Computed values

1. cobalt diselenide (space group C2/m), P = 6 GPa: HISS atomic volume 16.0 Å³ per atom [observed: CoSe2 (Pa-3) at ambient pressure: volume 16.76 Å³/atom (diffraction)]
2. Ce2TeSe3 (space group Pma2): r2SCAN+rVV10 atomic volume 26.5 Å³ per atom
3. K₃EuSi₃O₈(OH)₂ (space group Pnma): DFT-r2SCAN atomic volume 14.0 Å³ per atom [observed: volume 14.10 Å³/atom (293 K, diffraction)]
4. magnesium sulfate (space group I4̄): PET-OMat-S (machine-learned potential) atomic volume 17.8 Å³ per atom [observed: MgSO4 (Pnma): volume 11.39 Å³/atom (300 K, diffraction)]
5. barium calcium hydride Ba₂CaH₆ (space group P3̄m1): DFT-r2SCAN atomic volume 16.2 Å³ per atom
6. ordered MnCoSi₀.₅Ge₀.₅ (space group P6̄m2), periodic 1/1 multilayer: MACE-MPA-0 (machine-learned potential) atomic volume 12.0 Å³ per atom
7. Ni-Ga-Al compound Ni₉GaAl₂ (space group P4/mmm): DFT-r2SCAN atomic volume 11.0 Å³ per atom
8. strontium iron cobalt silicide SrFeCoSi₂ (space group I4̄m2), +1.5% isotropic strain within the (001) plane: PET-OMat-S (machine-learned potential) atomic volume 17.2 Å³ per atom
9. Ti₈Si₂C₃N₃ (space group P3̄m1): DFT-r2SCAN atomic volume 11.2 Å³ per atom
10. Li₄AsN₃ (space group Ibca): DFT-r2SCAN atomic volume 9.4 Å³ per atom
11. Y₂SbH₃ (space group C2/m): DFT-r2SCAN atomic volume 15.6 Å³ per atom
12. GeAsS (space group P-1): r2SCAN+rVV10 atomic volume 24.2 Å³ per atom